NdTaO4 (C2/c): calculated and measured properties

Static dielectric constant. Experiment gives 18.7 (M-type fergusonite, I2/a, ceramic, 300 K, infrared reflectivity fit). Calculations give 17.9 with r2SCAN0 and 19.7 with DFT-r2SCAN.

Thermal expansion at 300 K. In the lab it is 9.87 10⁻⁶/K (fergusonite, dilatometry). Calculations give 9 10⁻⁶/K with r2SCAN, quasi-harmonic to first order and 9.5 10⁻⁶/K with DFT-r2SCAN.

Electronic dielectric constant. Experiment gives 4.57 (M-type fergusonite, I2/a, ceramic, 300 K, infrared reflectivity fit). Calculations give 4.13 with r2SCAN shifted to the HSE06 gap, 4.29 with DFT-r2SCAN, 3.91 with r2SCAN0 and 4.06 with DFT-HSE06.

Heat capacity at 300 K. In the lab it is 121.4 J/(mol K) (heat capacity, powder, 298.15 K, adiabatic calorimetry). Calculations give 116.4 J/(K mol NdTaO4) with r2SCAN, quasi-harmonic to first order, at constant pressure, with the electrons' part, if any.

Volume. In the lab it is 13.06 Å³/atom (diffraction) and 13.12 Å³/atom (diffraction). Calculations give 13.6 Å³/atom with DFT-PBE, 13.1 Å³/atom with r2SCAN0, 13.27 Å³/atom with DFT-r2SCAN, 13.24 Å³/atom with DFT-HSE06 and 13.14 Å³/atom with r2SCAN+rVV10.